When C₁₆H₁₄NPS₂ in Pc is calculated with HSE06, the theoretical electronic band gap is 3.76 eV.
When zinc-blende CdTe is calculated with DD-r2SCANH with spin-orbit coupling, the theoretical electronic band gap is 1.59 eV. Experimentally, CdTe (F-43m) has a band gap of 1.47 eV (zinc blende, 298 K).
When IrPdIn in C2/m is calculated with PBEsol, the theoretical electronic band gap is 0.00 eV.
When AgAlS₂ in R3̄m is calculated with v2-sregTM, the theoretical electronic band gap is 1.91 eV. When AgAlS2 (I-42d) is measured, the band gap is 3.13 eV (single crystal, room-temperature gap).
When RhPt3Al2 in Pmc21 is calculated with r2SCAN, the theoretical electronic band gap is 0.00 eV.
We ran LDA on BaCuAs in P-6m2 (on the lattice of BaCuP) and found that its theoretical electronic band gap is 0.00 eV.
We ran HSE06 on NaCaTiTaO₆ in P2₁ and found that its theoretical electronic band gap is 4.30 eV.
We ran r2SCAN on CoRu₃Ga₄ in P4/mmm and found that its theoretical electronic band gap is 0.00 eV.